Computed values

crystal  symmetry  system  method  result  observed
cubic SrVO3  Pm-3m  double counting: following, kelvin: 600  PBEsol+DMFT at 600 K, paramagnetic  paramagnetic DMFT band gap 0.0 eV; DMFT mass enhancement 1.7; electronic specific heat coefficient γ per formula unit from dynamical mean-field theory 7.8 mJ/(mol K²); maximum persistent local magnetic moment along one axis in the paramagnetic state (DMFT) 0.4 μ_B; largest instantaneous local magnetic moment along one axis from DMFT 1.58 μ_B  SrVO3 (Pm-3m): Sommerfeld coefficient = 8.2 mJ/(mol K²) (from about 0.5 to 20 K, by heat-pulse calorimetry, on a polycrystal)
V2H  C2/m  -  PBEsol+DMFT at 600 K with a fixed double counting, paramagnetic  paramagnetic DMFT band gap 0.0 eV; DMFT mass enhancement 1.3; electronic specific heat coefficient γ per formula unit from dynamical mean-field theory 6.7 mJ/(mol K²); largest instantaneous local magnetic moment along one axis from DMFT 1.86 μ_B; maximum persistent local magnetic moment along one axis in the paramagnetic state (DMFT) 0.2 μ_B  VH0.5 (alloy): band gap = 0 eV (a metal, no gap), Sommerfeld coefficient = 4.54 mJ/(mol K²)